K2AuAs (Cmcm), gap: HSE06, wavelength: 589, thickness: 500 | r2SCAN+rVV10 with independent particles and HSE06's gap | polarization anisotropy of the absorption onset: 0.52 eV | optical absorption coefficient α at 589 nm: 1.46 per μm | theoretical maximum solar cell efficiency for a film 500 nm thick: 19.7 % | high-frequency dielectric constant ε∞ in the independent-particle approximation: 7.17
Na2MgP (P4/nmm) | r²SCAN | line resistivity at 8 nm linewidth and 300 K (square cross-section, r2SCAN): 36.5 micro-ohm cm
MoTeS (Pmma) | r2SCAN+D4 | E_f: -0.64 eV/atom
BeSiN2 (Pmc21) | GGA-PBE | cell volume per atom: 8.4 Å³/atom [expt.: BeSiN2 (Pna21): volume = 8.36 Å³/atom (diffraction)]